First-principles data

Task: estimate the LDA result for Ba<sub>2</sub>IrCuO<sub>6</sub> in Fm-3m.
Answer: density of states within about 0.2 eV of the Fermi energy 1.165 states/eV per atom

Task: estimate the r2SCAN result for FrIrF<sub>6</sub> in C2/m.
Answer: NN Ir–F separation 1.88 Å and NN Fr–F separation 3.28 Å

Q: What does HSE06 give for Ca3FeAlZr2SiO12 in I-42d?
A: The magnitude of the largest Fe magnetic moment within atomic spheres is 3.82 μB and the magnitude of the largest O magnetic moment within atomic spheres is 0.15 μB.

Task: estimate the r2SCAN + SOC result for holes in GeSb<sub>2</sub>Te<sub>4</sub> in Pbam (remark: The undoped crystal's own electrons and holes change the coefficient by 10 μV/K or more up to 10¹⁸ per cm³ at 300 K, up to 10²⁰ at 600 K and up to 10²⁰ at 900 K, and the second set's often at heavier doping and lower temperature too. Those values, of which some even have their sign reversed, hang on the gap, and on giving electrons and holes the same relaxation time. r2SCAN usually makes a gap too narrow. HSE06 gives these bands a gap of 0.38 eV).
Answer: thermopower S with 1e+18 carriers/cm³ at 300 K 252 μV K⁻¹, thermopower S with 1e+19 carriers/cm³ at 300 K 345 μV K⁻¹, thermopower S with 1e+20 carriers/cm³ at 300 K 161 μV K⁻¹ and thermopower S with 1e+21 carriers/cm³ at 300 K 40 μV K⁻¹

Task: estimate the r2SCAN+rVV10 result for La<sub>4</sub>As<sub>3</sub>F in Cmmm.
Answer: interband contribution to ε<sub>2</sub> at 0.5 eV 31, interband contribution to ε<sub>2</sub> at 0.75 eV 11, interband contribution to ε<sub>2</sub> at 1 eV 4.2, interband contribution to ε<sub>2</sub> at 1.25 eV 2.2, interband contribution to ε<sub>2</sub> at 1.5 eV 2.0 and interband contribution to ε<sub>2</sub> at 2 eV 4.0

Task: estimate the r2SCAN with HSE06's shift result for glassy Si<sub>57</sub>N<sub>28</sub>H<sub>15</sub> (density 2.643 g/cm³) (remark: a learned potential made the glass; this method failed a lab check: refractive index).
Answer: refractive index (633 nm) 3.259

Q: What does N12 give for CaPt<sub>3</sub>Ga<sub>4</sub> in P4/mmm?
A: The density of states within about 0.2 eV of the Fermi energy is 0.441 states/eV per atom.

Q: What does r2SCAN give for Rb2AcF6 in Immm?
A: The net spin moment with SOC is 0.65 μB per formula unit.

Q: What does r2SCAN+rVV10 with HSE06 band edges give for a Cl-for-S substitution in alpha-GeS (under the most favorable growth conditions for the defect)?
A: The defect formation energy at mid-gap is 0.92 eV.

As measured, NbSe3 (P21/m) has a volume of 21.39 Å³/atom (diffraction).
Q: What does HSEsol give for NbSe<sub>3</sub> in P2<sub>1</sub>/m?
A: The mean atomic volume is 21.4 Å³ per atom.

Q: What does r2SCAN give for Hf<sub>3</sub>Zr<sub>3</sub>AuSb<sub>2</sub> in P-62m?
A: The Hf-5d N(E<sub>F</sub>) per eV per Hf atom is 0.70, the Zr-4d N(E<sub>F</sub>) per eV per Zr atom is 0.74, the Au-5d N(E<sub>F</sub>) per eV per Au atom is 0.11, the Sb-5s N(E<sub>F</sub>) per eV per Sb atom is 0.006 and the Sb-5p N(E<sub>F</sub>) per eV per Sb atom is 0.056.

Task: estimate the HSE06 + SOC result for conduction-band electrons in Ti<sub>3</sub>Ni<sub>4</sub>Sb<sub>4</sub> in I-42m.
Answer: thermopower S with 1e+18 carriers/cm³ at 900 K -185 μV K⁻¹, thermopower S with 1e+19 carriers/cm³ at 900 K -464 μV K⁻¹, thermopower S with 1e+20 carriers/cm³ at 900 K -315 μV K⁻¹ and thermopower S with 1e+21 carriers/cm³ at 900 K -146 μV K⁻¹

Task: estimate the LDA result for KSrGeO3F in P-6m2.
Answer: min. optical phonon freq. at Γ (imag. as negative) -137.5 cm^-1

Q: What does r2SCAN give for Nb<sub>3</sub>ZnC<sub>2</sub> in P6<sub>3</sub>/mmc?
A: The NN Nb–C separation is 2.15 Å and the NN Nb–Zn separation is 2.85 Å.

Q: What does r2SCAN+rVV10 with HSE06 band edges give for Ga on the Hg site in HgGa<sub>4</sub>As<sub>4</sub>Se in R3m?
A: The transition level ε(+1/0) measured from the VBM is 0.98 eV and the donor ionization energy (+1/0) is 0.00 eV.

Q: What does PBEsol give for NiCoS<sub>2</sub> in R-3m?
A: The density of states within about 0.2 eV of the Fermi energy is 0.795 states/eV per atom, the average Fermi velocity is 2.178 10⁵ m/s, the near-E<sub>F</sub> spin polarization is -38.65 %, the G<sub>VRH</sub> is 35.66 GPa, the polycrystalline Young's modulus (Hill) is 97.23 GPa and the elastic stiffness coefficient c<sub>11</sub> is 129.9 GPa.

In the lab, La2O3 (P-3m1) shows a refractive index of 1.89 (at 2000 nm) and an electronic permittivity of 4 (refractive index squared).
Q: What does r2SCAN shifted to the HSE06 gap give for hexagonal La2O3 in P-3m1?
A: The long-wavelength index of refraction is 2.04, the ε<sub>∞</sub> is 4.15, the refractive index at a wavelength of 589 nm is 2.08, the double refraction at long wavelengths is 0.024, the optical birefringence at 589 nm is 0.025 and the Abbe no. is 38.

Q: What does r2SCAN give for CsGaUO2(PO4)2 in P-1?
A: The bulk/shear modulus ratio is 2.16, the longitudinal sound velocity v<sub>L</sub> is 3.47 km/s, the speed of sound (transverse waves) is 1.86 km/s, the average sound velocity is 2.07 km/s, the Θ<sub>D</sub> is 239 K and the amorphous limit of the lattice thermal conductivity is 0.60 W/m-K.

Task: estimate the r2SCAN result for NaErO<sub>2</sub> in C2/c (300 K).
Answer: cubic-to-harmonic force ratio in percent at classical thermal displacements 16, four-phonon percentage of the total scattering rate of heat-carrying phonons 12 and percentage contribution of tunneling to thermal conductivity 7

Task: estimate the MS-PBEl result for Hf2Ga3 in Cmcm.
Answer: density of states within about 0.2 eV of the Fermi energy 0.400 states/eV per atom

Task: estimate the HSE06 + SOC result for holes in Ba3AlP3 in Cmce.
Answer: maximum power factor divided by relaxation time at 300 K 10 ×10¹⁰ W/(m K² s), maximum power factor divided by relaxation time at 600 K 20 ×10¹⁰ W/(m K² s) and maximum power factor divided by relaxation time at 900 K 26 ×10¹⁰ W/(m K² s)

Task: estimate the r2SCAN result for PaPuGa6 in P-6m2.
Answer: unscreened free-carrier plasma energy ħω_p 2.68 eV, smallest principal Drude plasma energy ħω_p 2.11 eV, lowest plasmon excitation energy 14.48 eV, −ε<sub>1</sub>/ε<sub>2</sub> at 633 nm 0.04, solar absorptance at zero transmittance 39 % and luminous transmittance T<sub>lum</sub> for a 10 nm thin film 18 %

Q: What does r2SCAN+rVV10 with HSE06 band edges give for Be on Al's site in Mg2Al2S5 in P-3m1 (remark: further charges may be stable)?
A: The unpaired-electron count n<sub>unp</sub> at a net charge of 0 is 1 and the unpaired-electron count n<sub>unp</sub> at a net charge of -1 is 0.00.

Task: estimate the r2SCAN result for BaAg<sub>2</sub>Sn<sub>2</sub> in P4/nmm.
Answer: g(E<sub>F</sub>) 0.46 per eV per atom